| crystal | symmetry | case | functional | remark | result | measured |
|---|---|---|---|---|---|---|
| AgInS2 | R-3m | - | r2SCAN | - | V/N 20.0 Å³/atom | volume 19.76 Å³/atom (diffraction) |
| La2Ir4InSi3 | P-4m2 | - | r2SCAN | - | N_5d(E_F) of La in states/(eV·La atom) 0.67; N_4f(E_F) of La in states/(eV·La atom) 0.093; N_5d(E_F) of Ir in states/(eV·Ir atom) 0.43; N_5s(E_F) of In in states/(eV·In atom) 0.048; N_5p(E_F) of In in states/(eV·In atom) 0.49; N_3p(E_F) of Si in states/(eV·Si atom) 0.39 | - |
| monoclinic Co2La2Ni | C2/m | - | r2SCAN | - | 3d-projected electron count per Ni site in the occupied bands 8.8; E_F-referenced center of mass of the occupied Ni 3d partial DOS -2.08 eV | - |
| rhombohedral GeMn3O6 | R3 | - | r2SCAN+U | - | second-order elastic constant C11 326 GPa; second-order elastic constant C12 147 GPa; second-order elastic constant C13 112 GPa; second-order elastic constant C33 257 GPa; second-order elastic constant C44 54.2 GPa; second-order elastic constant C14 11.7 GPa | - |
| K5Eu2Si4O13F | P21/m | - | r2SCAN | - | VBM offset between the two spin channels 0.37 eV; energy separation between the spin-up and spin-down conduction band minima 3.78 eV | - |
| monoclinic B2Ca2MgO6 | C2/m | - | HSE06 | - | theoretical bandgap energy 6.26 eV | - |
| trigonal HfS2 (0001) on monoclinic Bi2Ti4O11 (20-1) | - | - | r2SCAN+rVV10 | - | work of separation 0.483 J/m2; d_min (film–substrate) 2.09 Å; interfacial dipole energy 1.11 eV | - |
| Si | - | pair made of a substitutional antimony atom and a substitutional antimony atom (Sb_{Si}–Sb_{Si}) | r2SCAN | - | E_b for Sb_{Si} (q = +1) + Sb_{Si} (q = +1) ⇌ (Sb_{Si}-Sb_{Si}) (q = +2) (positive means attraction) -0.55 eV | - |
| Ta2VN5 | Cmcm | - | r2SCAN | - | net magnetization 0.00 μ_B/atom | - |
| orthorhombic ordered Cd0.2Zn0.8Te | Imm2 | - | PET-OMAD-S (machine-learned potential) | - | min. optical phonon freq. at Γ (imag. as negative) 37.17 cm^-1; κ_l,avg (300 K) 7.219 W m-1 K-1; directionally averaged lattice thermal conductivity at 300 K without isotope scattering 7.380 W m-1 K-1 | - |
| tetragonal Ba3O7Zr2 | I4/mmm | aluminum substituting for zirconium (Al_{Zr}) | r2SCAN with HSE06 band edges | further charges may be stable | (0/-) thermodynamic transition level above the valence band edge 1.16 eV; (0/-) thermodynamic transition level below the conduction band edge 3.52 eV | - |
| CaMgPuN3 | P21/m | - | r2SCAN | - | mean atoms-in-molecules (AIM) basin volume for Ca 11.6 Å3; mean atoms-in-molecules (AIM) basin volume for Mg 5.4 Å3; mean atoms-in-molecules (AIM) basin volume for Pu 15.6 Å3; mean atoms-in-molecules (AIM) basin volume for N 15.8 Å3 | - |
| monoclinic Au2SrYZn2 | C2/m | - | HSE06 | - | theoretical bandgap energy 0.00 eV | - |
| orthorhombic Ca2In2O5 | Pnma | - | DD-r2SCANH with spin-orbit coupling | - | theoretical bandgap energy 3.74 eV | - |
| tetragonal BaNi2P4 | - | - | r2SCAN | - | volume-specific absorption cross-section σ_abs/V of a small sphere in H₂O (400–700 nm) 16 μm²/μm³; volume-specific absorption cross-section σ_abs/V of a small sphere in H₂O (700–1350 nm) 8.6 μm²/μm³ | - |
| Tl2HfF6 | P-3m1 | - | r2SCAN | - | 6s-projected electron count per Tl site in the occupied bands 1.9; occupied Tl 6s band center relative to the valence band maximum -1.29 eV; 6p-projected electron count per Tl site in the occupied bands 0.4; occupied Tl 6p band center relative to the valence band maximum -2.92 eV; 5d-projected electron count per Hf site in the occupied bands 1.5; occupied Hf 5d band center relative to the valence band maximum -3.48 eV | - |
| orthorhombic BaSn5 | Immm | - | r2SCAN | - | shear modulus of elasticity 22.2 GPa; tensile modulus 56.6 GPa; Poisson ratio 0.27; mass density 6.53 g/cm³; inverse volume compressibility 41.0 GPa; A^U 0.46 | - |
| β-P2W | - | - | r2SCAN+SOC | The undoped crystal's own electrons and holes change the coefficient by 10 μV/K or more up to 10²¹ per cm³ at 300 K, up to 10²¹ at 600 K and up to 10²¹ at 900 K, and the second set's often at heavier doping and lower temperature too. Those values hang on the overlap, and on giving electrons and holes the same relaxation time. r2SCAN can close a real gap. HSE06 gives these bands no gap | undoped electrical conductivity over relaxation time at 300 K 110 ×10¹⁸ per Ω m s; undoped electrical conductivity over relaxation time at 600 K 110 ×10¹⁸ per Ω m s; undoped electrical conductivity over relaxation time at 900 K 110 ×10¹⁸ per Ω m s | - |
| monoclinic Br6HgOs | C2/c | - | r2SCAN+rVV10 | - | average partial charge on mercury by Bader partitioning 0.67 e; average partial charge on osmium by Bader partitioning 1.13 e; average partial charge on bromine by Bader partitioning -0.30 e | - |
| amorphous Si35Al28B20Mg17 oxide | - | - | r2SCAN+rVV10 | a learned potential made the glass | harmonic specific heat at 100 K 0.275 J g⁻¹ K⁻¹; harmonic specific heat at 150 K 0.442 J g⁻¹ K⁻¹; harmonic specific heat at 200 K 0.583 J g⁻¹ K⁻¹; harmonic specific heat at 250 K 0.701 J g⁻¹ K⁻¹; harmonic specific heat at 300 K 0.798 J g⁻¹ K⁻¹; harmonic specific heat at 400 K 0.943 J g⁻¹ K⁻¹ | - |
| tetragonal AuNb3Ru2 | P4/mmm | - | r2SCAN | - | unscreened Drude plasma frequency ħω_p 4.99 eV; minimum unscreened plasma energy over polarizations 3.05 eV; energy of the lowest-lying plasmon 12.34 eV; solar absorptivity of the opaque material 37 %; fraction of daylight transmitted by a 10-nm-thick film 15 %; spectral width of the indefinite-permittivity range 0.00 eV | - |
| BaSiN2 | Cmce | - | r2SCAN | - | position of the strongest infrared absorption band 961 cm^-1; infrared intensity I_IR of the strongest IR-active phonon 1064 km/mol; sum of IR intensities 4621 km/mol; highest polar LO phonon frequency 1065 cm^-1 | - |
| hexagonal AuC3Sc4 | P63/mmc | - | r2SCAN | - | 3d-projected electron count per Sc site in the occupied bands 1.7; 5d-projected electron count per Au site in the occupied bands 9.7; E_F-referenced center of mass of the occupied Au 5d partial DOS -4.54 eV; 2p-projected electron count per C site in the occupied bands 3.4; E_F-referenced center of mass of the occupied C 2p partial DOS -1.32 eV | - |
| Ge5Si11 | P1 | N on Ge's site, site 1a at 0.0 0.87 0.37 | r2SCAN with HSE06 band edges | - | unpaired-spin count for q = +1 0.00; unpaired-spin count for q = 0 1; unpaired-spin count for q = -1 0.00 | - |
| rhombohedral AlInO6Zn3 | R3m | electrons in the conduction band | r2SCAN+SOC | - | maximum PF/τ at 300 K 2.1 ×10¹⁰ W/(m K² s); maximum PF/τ at 600 K 5.7 ×10¹⁰ W/(m K² s); maximum PF/τ at 900 K 9.6 ×10¹⁰ W/(m K² s) | - |
| Fe6Ga | R-3m | (0001) surface | RPBE | - | adsorption energy of atomic oxygen at the GGA-RPBE level -0.28 eV | - |
| LiN3 | R-3m | - | MS2 | - | theoretical minimum direct energy gap 4.630 eV | - |
| tetragonal Au2La5Sn | I4/mcm | - | r2SCAN | - | maximum ρλ over the transport axes 36.1 ×10⁻¹⁶ Ω m²; transport spin polarisation -12 % | - |
| rhombohedral O12Rh2S3 | R-3 | at a temperature of 300 K | r2SCAN | - | isochoric heat capacity Cv 2.09 MJ/(m³ K) | - |
| Sr6HfSe8 | Fm-3m | - | r2SCAN | - | V/N 31.6 Å³/atom | - |
| monoclinic Na2O7Sb4 | C2/c | at a temperature of 300 K | r2SCAN | - | κ_ph 1.4 W m-1 K-1; isotopically pure lattice thermal conductivity 1.4 W m-1 K-1; lattice thermal conductivity κ_L for 100 nm grains 1.2 W m-1 K-1; lattice heat diffusivity 0.76 mm²/s; isochoric heat capacity Cv 1.84 MJ/(m³ K); anharmonic phonon linewidth as a percentage of phonon frequency (weighted by heat capacity) 4.6 | - |
| samsonite (Ag4MnS6Sb2) | - | - | r2SCAN shifted to the HSE06 gap | - | theoretical absorption edge offset above E_g 0.18 eV; energy at which direct absorption first reaches 10 per micrometre 2.74 eV; α at 589 nm (direct transitions only) 0.00 per μm; ideal solar cell efficiency for a 0.5 μm thick absorber with direct absorption only 15.5 % | - |